Computed values

Task: estimate the DFT (r2SCAN) result for Cs4CdZnO4 (space group P21212).
Answer: V/N 23 A^3/atom

Task: estimate the r²SCAN+D4 result for YOCl (space group Pmmn, No. 59).
Answer: V/N 22 A^3/atom
When YOCl (P4/nmm) is measured, the volume is 16.75 Å³/atom (diffraction).

Q: What does r²SCAN0 give for MgB2O4 (space group C2, No. 5)?
A: The V/N is 8 A^3/atom.

Task: estimate the LAK result for rock-salt MgSe (space group Fm-3m).
Answer: V/N 21 A^3/atom